DFT results

crystal & space group & case & theory & remark & highest zone-center phonon frequency [cm⁻¹] & experiment \\
\hline
Ba3SrGe2O8 & #164 & - & r2SCAN & has imaginary modes; without LO-TO splitting & 820 & - \\
NbTaAl & #74 & on the lattice of NbWAl & PBEsol & without LO-TO splitting & 537 & - \\
HgBe4Se4Te & #44 & - & HSE06 & without LO-TO splitting & 569 & - \\
Ti2VSi2 & P4/mbm & -1% uniaxial strain along [110] & r2SCAN & without LO-TO splitting & 502 & - \\
Ca2CoWO6 & #14 & - & r²SCAN+U & without LO-TO splitting & 820 & highest zone-centre phonon = 825 cm⁻¹ (powder, Raman) \\
Sc6AlN7 & Immm & -1.6% biaxial strain in the (001) plane & PBEsol & without LO-TO splitting & 700 & - \\
MgZrZn & #129 & +3.6% biaxial strain in the (001) plane, other dimensions held & PBEsol & without LO-TO splitting & 204 & - \\
Ga4B3As7 & #160 & - & PET-OMAD-S (machine-learned potential) & without LO-TO splitting & 623 & - \\
VRh & Cmmm & +1.6% uniaxial strain along [001] & GAM & without LO-TO splitting & 292 & - \\
NaZnCl3 & R-3 & - & MACE-MPA-0 (machine-learned potential) & without LO-TO splitting & 240 & - \\
TaVGe & #189 & - & MACE-MPA-0 (machine-learned potential) & without LO-TO splitting & 297 & - \\
TiNbSe4 & P2/m & - & optB88-vdW & without LO-TO splitting & 296 & - \\
YGa2Ge2 & #164 & - & MACE-MPA-0 (machine-learned potential) & without LO-TO splitting & 183 & - \\
TaNbCu3Al3 & #99 & +1.5% biaxial strain in the (001) plane & r2SCAN & without LO-TO splitting & 332 & - \\
Lu4ScCd5 & P4/mmm & - & PET-OMat-S (machine-learned potential) & without LO-TO splitting & 173 & - \\
Zn5S2SeTe2 & #160 & - & PET-OMAD-S+D3(BJ) (machine-learned potential) & without LO-TO splitting & 339 & - \\
CsCl-type RuSi & #221 & -3.6% uniaxial strain along [111], other dimensions held & r2SCAN & without LO-TO splitting & 330 & - \\
Zn3Se2S & #9 & - & r2SCAN & without LO-TO splitting & 307 & - \\
MgIr3 & #44 & at 12 GPa & PBEsol & without LO-TO splitting & 373 & - \\
Ba2TaO3N & #63 & - & r2SCAN & has imaginary modes; without LO-TO splitting & 929 & - \\
Rb6Te2O9 & #15 & - & r2SCAN & without LO-TO splitting & 807 & - \\
Ca2ThS4 & Cmmm & -1.5% uniaxial strain along [001] & r2SCAN & without LO-TO splitting & 288 & - \\
K2Ni(CO3)2·4H2O & #14 & - & r²SCAN+U+rVV10 & without LO-TO splitting & 3423 & - \\
C6H8B2Se4 & #2 & - & rVV10 & without LO-TO splitting & 3090 & - \\
CaMg2WN4 & #31 & - & r2SCAN & without LO-TO splitting & 924 & - \\
La4MnOSe6 & #186 & - & r2SCAN & without LO-TO splitting & 345 & - \\
Ba2LaZrO6 & #12 & at 8 GPa & PBEsol & without LO-TO splitting & 721 & - \\
Ge2VO6 & #15 & - & r²SCAN+U & has imaginary modes; without LO-TO splitting & 984 & - \\
BaPtTe6 & #2 & - & SevenNet-l3i5 (machine-learned potential) & without LO-TO splitting & 168 & - \\
CsK4CuO2Se & P4/mmm & +1.5% uniaxial strain along [001] & PBEsol & without LO-TO splitting & 618 & - \\
BaTaNbO6 & Cm & +1.5% uniaxial strain along [001], other dimensions held & PBEsol & without LO-TO splitting & 830 & - \\
YZn6Sb & #123 & - & PBEsol & without LO-TO splitting & 191 & - \\